First-principles data

DFT-r2SCAN gives Cu2SeS (No. 115) a Drude plasma energy ħΩ_p of 5.20 eV, a root-mean-square Fermi velocity of 4.90 ×10⁵ m/s, a bulk resistivity × electron mean free path of 9.67 ×10⁻¹⁶ Ω m², a lowest free-carrier plasma energy of 4.64 eV, a highest plasma frequency ωp in any direction of 5.46 eV and a ρλ product along the best axis of 8.83 ×10⁻¹⁶ Ω m². r2SCAN + spin-orbit coupling predicts that Ca3BiAs (No. 59) (remark: The undoped crystal's own electrons and holes change the coefficient by 10 μV/K or more up to 10¹⁹ per cm³ at 900 K, and the second set's often at heavier doping and lower temperature too. Those values, of which some even have their sign reversed, hang on the gap, and on giving electrons and holes the same relaxation time. r2SCAN usually makes a gap too narrow. HSE06 gives these bands a gap of 0.90 eV) has an undoped electrical conductivity over relaxation time at 600 K of 0.0043 ×10¹⁸ per Ω m s and an undoped electrical conductivity over relaxation time at 900 K of 0.092 ×10¹⁸ per Ω m s. DFT-PBEsol gives NiCuIn4 (No. 123) (P = 6 GPa) a density of states within about 0.2 eV of the Fermi energy of 0.328 states/eV per atom. In experiments on unstrained BiO2 (C2/c), the volume is 13.98 Å³/atom (diffraction). DFT-HSE06 gives bismuth tetroxide (No. 15) (ε_[100] = -0.8%, uniaxial) an average volume per atom of 14 Å³ per atom. DFT-r2SCAN predicts that Sr2CuAu3As4 (No. 115) has a DOS at EF of 0.33 per eV per atom. r2SCAN+rVV10 predicts that potassium hexaiodorhenate(IV) (No. 14) has a K RMS displacement per axis at 298 K of 0.216 angstrom, a Re RMS displacement per axis at 298 K of 0.148 angstrom and an I RMS displacement per axis at 298 K of 0.178 angstrom. DFT-r2SCAN predicts that zinc metasilicate ilmenite (10-11) (top layer O, then Si) has an outward displacement of the outermost O atoms relative to the slab centre of 0.19 angstrom. DFT-r2SCAN predicts that La12Co6Al (Im-3) has an average volume per atom of 28 Å³ per atom.